r2SCAN+rVV10 run on NaCdSb (space group F-43m) finished: ρ_calc = 5.40 g cm⁻³, E_coh = 2.12 eV/atom
r2SCAN+rVV10 run on orthorhombic CuPO₂F₂ (space group Cmcm, no. 63) finished: ΔE vs. competing phases = 55 meV per atom
r²SCAN run on tetragonal Ca₄CdO₅ (space group I4/m, no. 87) finished: donor level depth EC − ED (hydrogenic model) = 36.65 meV, donor Bohr radius = 13.2 Å, static dielectric constant for point-charge screening = 14.6
GGA-PBEsol run on fluorite-type LaH₂, under biaxial strain of -1.5% in the (001) plane, other dimensions fixed finished: e-ph resistivity at room temperature (I ∥ ab) = 15.23 μΩ cm, 300 K lattice-scattering resistivity along c = 16.04 μΩ cm, electron-phonon coupling parameter = 0.197, electron mean free path at room temperature = 10.81 nm [lab value: unstrained LaH2 (Fm-3m): resistivity 30 μΩ cm (295 K)]